Q: What does PET-OMAD-S (machine-learned potential) give for Mg3NSb (Pm-3m, #221)?
A: The lowest ω_opt(Γ) (< 0 if imaginary) is 153.0 cm-1, the mean linear expansion coefficient α at room temperature is 13.56 ppm/K, the mean Gruneisen parameter ⟨γ⟩ (300 K) is 1.519, the Cp (300 K) is 110.60 J/(mol K) and the entropy at 298.15 K is 127.10 J/(mol K).

Task: estimate the PET-OMAD-S (machine-learned potential) result for Y2PtAu (Fm-3m).
Answer: lowest ω_opt(Γ) (< 0 if imaginary) 43.29 cm-1, mean linear expansion coefficient α at room temperature 13.78 ppm/K, mean Gruneisen parameter ⟨γ⟩ (300 K) 2.279, Cp (300 K) 100.36 J/(mol K) and entropy at 298.15 K 193.04 J/(mol K)

Task: estimate the DFT-PBEsol result for Pd2AuAl (P4/mmm, #123).
Answer: lowest ω_opt(Γ) (< 0 if imaginary) 92.13 cm-1, mean linear expansion coefficient α at room temperature 11.60 ppm/K, mean Gruneisen parameter ⟨γ⟩ (300 K) 2.346, Cp (300 K) 96.96 J/(mol K) and entropy at 298.15 K 142.08 J/(mol K)

Q: What does DFT-PBEsol give for La3Al (Pm-3m, #221)?
A: The lowest ω_opt(Γ) (< 0 if imaginary) is 42.55 cm-1, the mean linear expansion coefficient α at room temperature is 11.84 ppm/K, the mean Gruneisen parameter ⟨γ⟩ (300 K) is 1.073, the Cp (300 K) is 102.16 J/(mol K) and the entropy at 298.15 K is 197.64 J/(mol K).

Task: estimate the PET-OMAD-S (machine-learned potential) result for CuAu-ordered CuGaS2.
Answer: lowest ω_opt(Γ) (< 0 if imaginary) 84.48 cm-1, mean linear expansion coefficient α at room temperature 7.513 ppm/K, mean Gruneisen parameter ⟨γ⟩ (300 K) 0.921, Cp (300 K) 90.44 J/(mol K) and entropy at 298.15 K 119.64 J/(mol K)
In experiments on CuGaS2 (I-42d), the heat capacity is 89.2 J/(mol K) (single crystal). In experiments on CuGaS2 (chalcopyrite, I-42d), the linear thermal expansion coefficient is 8 10⁻⁶/K (295 K, X-ray diffraction).

Task: estimate the DFT-PBEsol result for SnSi7 (Amm2).
Answer: lowest ω_opt(Γ) (< 0 if imaginary) 56.06 cm-1, mean linear expansion coefficient α at room temperature 2.704 ppm/K, mean Gruneisen parameter ⟨γ⟩ (300 K) 0.426, Cp (300 K) 165.76 J/(mol K) and entropy at 298.15 K 181.60 J/(mol K)

Q: What does PET-OMAD-S (machine-learned potential) give for Mg2Sc6O (Fm-3m)?
A: The lowest ω_opt(Γ) (< 0 if imaginary) is 81.70 cm-1, the mean linear expansion coefficient α at room temperature is 11.01 ppm/K, the mean Gruneisen parameter ⟨γ⟩ (300 K) is 1.095, the Cp (300 K) is 206.91 J/(mol K) and the entropy at 298.15 K is 249.12 J/(mol K).

Q: What does DFT-r2SCAN give for L12 TiAl3 (Pm-3m, #221)?
A: The lowest ω_opt(Γ) (< 0 if imaginary) is 272.1 cm-1, the mean linear expansion coefficient α at room temperature is 10.67 ppm/K, the mean Gruneisen parameter ⟨γ⟩ (300 K) is 1.569, the Cp (300 K) is 90.00 J/(mol K) and the entropy at 298.15 K is 88.44 J/(mol K).
In experiments on TiAl3 (I4/mmm), the linear thermal expansion coefficient is 10.65 10⁻⁶/K (293 to 1143 K), the heat capacity is 98.38 J/(mol K) (298 K) and the standard entropy is 94.56 J/(mol K) (298 K).

Task: estimate the DFT-r2SCAN result for Ti6InPb (Pm-3, #200).
Answer: lowest ω_opt(Γ) (< 0 if imaginary) 84.19 cm-1, mean linear expansion coefficient α at room temperature 9.849 ppm/K, mean Gruneisen parameter ⟨γ⟩ (300 K) 1.536, Cp (300 K) 198.08 J/(mol K) and entropy at 298.15 K 265.36 J/(mol K)

Q: What does DFT-PBEsol give for MgHgS2 (Cm, #8)?
A: The lowest ω_opt(Γ) (< 0 if imaginary) is 47.40 cm-1, the average high-frequency dielectric constant is 7.342, the mean linear expansion coefficient α at room temperature is 13.76 ppm/K, the mean Gruneisen parameter ⟨γ⟩ (300 K) is 1.202, the Cp (300 K) is 92.88 J/(mol K) and the entropy at 298.15 K is 139.96 J/(mol K).

Task: estimate the DFT-r2SCAN result for MgCdHgSe3 (Cm).
Answer: lowest ω_opt(Γ) (< 0 if imaginary) 29.18 cm-1, mean linear expansion coefficient α at room temperature 3.572 ppm/K, mean Gruneisen parameter ⟨γ⟩ (300 K) 0.387, Cp (300 K) 142.80 J/(mol K) and entropy at 298.15 K 253.50 J/(mol K)

Q: What does DFT-r2SCAN give for MgMoRh2 (P4/mmm)?
A: The lowest ω_opt(Γ) (< 0 if imaginary) is 134.8 cm-1, the mean linear expansion coefficient α at room temperature is 11.68 ppm/K, the mean Gruneisen parameter ⟨γ⟩ (300 K) is 2.321, the Cp (300 K) is 96.16 J/(mol K) and the entropy at 298.15 K is 122.00 J/(mol K).

Q: What does PET-OMAD-S (machine-learned potential) give for AuAg2In (P4/mmm, #123)?
A: The lowest ω_opt(Γ) (< 0 if imaginary) is 69.43 cm-1, the mean linear expansion coefficient α at room temperature is 19.38 ppm/K, the mean Gruneisen parameter ⟨γ⟩ (300 K) is 2.547, the Cp (300 K) is 102.32 J/(mol K) and the entropy at 298.15 K is 190.92 J/(mol K).

Q: What does DFT-PBEsol give for ZrNi2Si2 (I4/mmm, #139) (at 5 GPa)?
A: The lowest ω_opt(Γ) (< 0 if imaginary) is 181.6 cm-1, the mean linear expansion coefficient α at room temperature is 7.467 ppm/K, the mean Gruneisen parameter ⟨γ⟩ (300 K) is 1.669, the Cp (300 K) is 110.10 J/(mol K) and the entropy at 298.15 K is 119.50 J/(mol K).

Q: What does PET-OMAD-S (machine-learned potential) give for stannite Cu2CdSnS4 (I-42m, #121)?
A: The lowest ω_opt(Γ) (< 0 if imaginary) is 59.04 cm-1, the mean linear expansion coefficient α at room temperature is 5.568 ppm/K, the mean Gruneisen parameter ⟨γ⟩ (300 K) is 0.649, the Cp (300 K) is 184.32 J/(mol K) and the entropy at 298.15 K is 273.68 J/(mol K).

Task: estimate the DFT-PBEsol result for GaAl2As3 (C222_1, #20).
Answer: lowest ω_opt(Γ) (< 0 if imaginary) 73.17 cm-1, average high-frequency dielectric constant 10.74, mean linear expansion coefficient α at room temperature 4.549 ppm/K, mean Gruneisen parameter ⟨γ⟩ (300 K) 0.597, Cp (300 K) 135.12 J/(mol K) and entropy at 298.15 K 176.52 J/(mol K)